Computed values

Ba2RhZn (R3m) / r2SCAN+rVV10 / R(450 nm) 49 % / R(550 nm) 44 % / R(633 nm) 44 % / R(650 nm) 44 %
Mg3Cu2Zn7 (R-3m) / DFT-r2SCAN / resistivity × MFP, worst axis 18.8 ×10⁻¹⁶ Ω m²
Ba2GaNbO6 (Fm-3m) / HSE06+BSE / lowest direct exciton binding energy 0.827 eV / index of refraction at 589 nm (excitons included) 2.269
KLiThS3 (Cmcm) / r2SCAN+rVV10 / convex hull distance ΔE_hull 16 meV atom⁻¹ / cohesive energy 4.96 eV/atom / density ρ 4.11 g cm⁻³ / ΔH_f (incl. SOC) -1.937 eV/atom
HfZr5N6 (C2/m) / DFT-r2SCAN / real part of the dielectric function at 633 nm -15 / imaginary part of the dielectric constant at a wavelength of 633 nm 1.5
Zr2Pd3Ga4 (Cmce) / DFT-r2SCAN / density of states at the Fermi level 0.58 per eV per atom
PdTl2F6 (P-3m1), Pb-for-Tl substitution, 1 in 6 / r2SCAN+rVV10 / substitution energy -0.80 eV
BeF2 (P6222) / DFT-r2SCAN / convex hull distance ΔE_hull 10 meV atom⁻¹ / cohesive energy 5.34 eV/atom / density ρ 2.15 g cm⁻³ [measured: BeF2 (amorphous, glass): density 1.99 g/cm³; BeF2 (phase not stated): cohesive energy 5.13 eV per atom (heats of formation)]
BaNbNiAs2 (I-4m2), neutral vacant Ba site, 25-atom cell, from the pure elements / DFT-PBEsol / formation energy E_f 2.32 eV
C30H22 (P-1) / r2SCAN+rVV10 / atomic volume 9.7 Å^3/atom [measured: volume 9.78 Å³/atom (93 K, diffraction)]
V11Al (Immm) / DFT-r2SCAN (remark: With all its spins parallel, the crystal lies 20 meV per spin above this order in r2SCAN, which is far less than in the model. So its spins don't follow the model, and none of these values can be relied on) / antiferromagnetic transition temperature 354 K / magnetic transition temperature from mean-field theory (MFT) 552 K / Curie-Weiss temperature θ_CW -428 K / total magnon bandwidth W_mag 455 meV / maximum spin-wave velocity 87 km/s / minimum spin-wave velocity 39 km/s
LaPdSi (P-6m2) / DFT-HSE06 (remark: without LO-TO splitting) / highest-frequency Γ mode without LO–TO splitting 299 cm⁻¹
WMo3S8 (P-6m2), Mo vacancy, site 2h at 1/3 2/3 0.25 / r2SCAN+rVV10 with HSE06 band edges / no. of unpaired e⁻ (charge 0) 0.00 / no. of unpaired e⁻ (charge -1) 1 / no. of unpaired e⁻ (charge -2) 0.00
CoPd3 (P4/mmm) / DFT-r2SCAN / width of the hyperbolic region 0.00 eV / mean interband ε″ (800–2500 nm) 43
Na2InAcI6 (R3) / r2SCAN+rVV10 / EFG V_zz (In) 1.48 ×10²¹ V/m² / η of the EFG at In 0.00 / magnitude of the In quadrupole coupling constant 27.6 MHz / highest In NQR frequency 4.60 MHz / EFG V_zz (Ac) 2.15 ×10²¹ V/m² / η of the EFG at Ac 0.00
Pm2GeI2 (P-3m1) / r2SCAN+rVV10 / atomic volume 34.7 Å^3/atom
LiTlPuCl6 (P-31c) / r2SCAN+U / magnetization M 0.44 μB per atom
Ba2LaHg2Zn (P4/mmm) / DFT-r2SCAN / density ρ 7.39 g cm⁻³ / energy relative to the most stable decomposition products 62 meV atom⁻¹ / cohesive energy 2.18 eV/atom / density of states at the Fermi level 0.68 per eV per atom
TlMnCrSe3 (P2_1/m) / DFT-r2SCAN / calculated direct band gap 0.95 eV / calculated band gap with SOC 0.59 eV
Ti2Ta3Mo4 (P-3m1) / DFT-r2SCAN / width of the hyperbolic region 0.00 eV / mean interband ε″ (800–2500 nm) 46
ScCo4Cd (F-43m), double counting: fixed, bands: r2scan, kelvin: 600 / r2SCAN+DMFT at 600 K with a fixed double counting, paramagnetic, with an assumed rate for phonons (remark: with mostly assumed scattering) / electrical resistivity at 600 K from dynamical mean-field theory 81 μΩ·cm
AgZnAsO4 (I-4), negative charge carriers (e⁻) / HSE06 + SOC / Seebeck coefficient (1e+18 cm⁻³ doping, 600 K) -456 uV/K / Seebeck coefficient (1e+19 cm⁻³ doping, 600 K) -262 uV/K / Seebeck coefficient (1e+20 cm⁻³ doping, 600 K) -99 uV/K
(22-1)-oriented Cu2SiTe2Se surface (Cc) / r2SCAN+rVV10 (remark: may be polar) / E_surf 0.53 J/m2
KBi(SO4)Cl2 (P2_12_12_1) / DFT-r2SCAN (remark: without LO-TO splitting) / highest-frequency Γ mode without LO–TO splitting 1159 cm⁻¹